Computed values

crystal; symmetry; case; method; calculated Eg [eV]; lab value
NiPd₅Au₂; Pbam, No. 55; -; DFT-HSE06; 0.00; -
NiRhCuGe; F-43m; -; DFT-HSE06; 0.00; -
AuZn; Pm3̄m, No. 221; on the lattice of AuCu; DFT-HSE06; 0.00; unstrained AuZn (CsCl type, Pm-3m): band gap = 0 eV (a metal, no gap)
Sc₃GeTe₂; C2/c, No. 15; -; DFT-HSE06; 0.00; -
K₃In₂AlTe₆; I4/mcm, No. 140; -; DFT-HSE06; 1.89; -
LaGe; Pnma; -; DFT (LDA); 0.00; band gap = 0 eV (a metal, no gap)
ZnSnSb2; I-42d; -3% biaxial strain in the (110) plane; DFT-HSE06; 0.46; unstrained ZnSnSb2 (chalcopyrite, I-42d): band gap = 0.4 eV (298 K)
Mn₅OF₁₁; P1, No. 1; -; DFT-HSE06; 1.46; -
Ca₂GeBr₆; P3̄1m, No. 162; -; r²SCAN+rVV10; 3.68; -
monoclinic InTaO₄; -; -; GW (G₀W₀@r²SCAN); 5.43; -
SrAg₄Ga₂; Cmmm, No. 65; -; DFT-r2SCAN; 0.00; -
CsPd(SO₄)₂; P1̄, No. 2; -; DFT-HSE06; 1.25; -